Calculated properties

Al2 Bi1 N4 Sc1 [R-3m, rhombohedral] by DFT (PBE) (remark: doubtful: it includes the strain energy of another functional's geometry) -> formation energy -0.83 eV per atom
SnNbSe2 [P-6m2] by DFT (r2SCAN) -> density 6.46 g/cm³, energy above competing phases 24 meV/atom, cohesive energy 4.44 eV/atom, states at Fermi level 0.31 per eV per atom
Ir2 Li1 Mg1 [Imm2, orthorhombic] by DFT (r2SCAN) -> volume 14.0 Å³ per atom
Na2Al2O(BO3)2 [Cm] by r²SCAN+rVV10 -> formation energy -2.79 eV per atom
Hf2 S1 [P63/mmc, hexagonal] by DFT (r2SCAN) -> density 11.11 g/cm³, cohesive energy 6.40 eV/atom, states at Fermi level 0.37 per eV per atom [experiment: density 11 g/cm³ (x-ray)]
S2 Sn1 Sr1 [P21/c, monoclinic], H in an interstitial position (H_i) by the study of a defect (r²SCAN+rVV10, against HSE06's band edges) -> defect's formation energy in mid-gap, under the growth that favours it 1.86 eV
La4 O4 Se3 [Amm2, orthorhombic] by an optimally tuned hybrid with spin-orbit coupling -> calculated band gap 2.74 eV [experiment: band gap 1.89 eV (diffuse reflectance)]
BGaP2 [P-4m2] by mBJ -> calculated band gap 1.19 eV
Hf2GeO6 [P-3m1] by DFT (PBEsol) -> mean electronic relative permittivity 5.860, long-wavelength refractive index (mean over directions) 2.421, birefringence (extraordinary less ordinary index) -0.054
Cd1 Ga3 Mg1 O8 Sc1 [R3m, rhombohedral] by MACE-MPA-0 (machine-learned potential) -> lowest optical phonon at the zone centre (negative if imaginary) 115.7 cm⁻¹
B2 ScCd [Pm-3m, cubic] by PBEsol with the coupling to phonons -> Sommerfeld coefficient γ 5.61 mJ/(mol K²)
RbGa25Ge23Te24 [R3] by r²SCAN+rVV10 -> density 4.88 g/cm³, energy above competing phases 20 meV/atom, cohesive energy 3.43 eV/atom
arsenolite (As2O3) by r²SCAN+rVV10 -> net magnetic moment 0.00 μB per atom
WMo6 [Fmmm] by DFT-LDA -> density of states within about 0.2 eV of the Fermi level 0.574 states/eV per atom
δ-TiH2 [Fm-3m], at 3 GPa by DFT (PBEsol) -> density of states within about 0.2 eV of the Fermi level 0.553 states/eV per atom, mean Fermi velocity 1.969 10⁵ m/s, elastic constant C11 135.4 GPa, elastic constant C12 176.9 GPa, elastic constant C44 -16.58 GPa
Th2RhAu [P21/m] by DFT (r2SCAN) -> volume 25.0 Å³ per atom
palladinite (PdO), pressurized to 5 GPa by RPBE -> lowest optical phonon at the zone centre (negative if imaginary) 149.3 cm⁻¹
10 µm of 3C-GaN, doped to 1e16 cm⁻³ by VASP (PBE) -> breakdown voltage 567 V, log10 of the tunnelling current at breakdown -4.02 A/cm², electrons' drift velocity at breakdown 1.18 10⁷ cm/s, holes' ionisation threshold 2.93 eV
Pt2 Si2 Sr1 [P4/nmm, tetragonal] by r²SCAN+rVV10 -> width of the hyperbolic range of photon energy 0.00 eV, chroma C* 17, lightness L* 82, redness a* -4, yellowness b* 16, least plasma energy over polarisations 2.46 eV
As [P2/m] by DFT (r2SCAN) -> density 4.71 g/cm³, energy above competing phases 18 meV/atom, cohesive energy 2.86 eV/atom, states at Fermi level 0.05 per eV per atom [experiment: As (R-3m): cohesive energy 302.5 kJ/mol; As (grey, R-3m): density 5.78 g/cm³ (293 K)]
Ca2 N1 P1 Sr1 [Cc, monoclinic] by DFT (PBEsol) -> density 3.22 g/cm³
alpha-quartz GeO2, substitutional Bi on the Ge site (BiGe), with 11.1% bismuth by DFT (PBEsol) -> lattice constant a 5.189 Å, lattice constant c 5.734 Å, mean distance from the doped site to its 4 nearest neighbours 2.108 Å, change in volume per atom 5.138 %
S2 Se2 Sn1 Ti1 [Cm, monoclinic], 2D sheet, N = 3 layers by PBE+D3(BJ) -> cleavage energy 0.38 J/m²
F1 H1 Na1 O3 P1 [Cc, monoclinic] by r²SCAN+rVV10 -> formation energy -2.24 eV per atom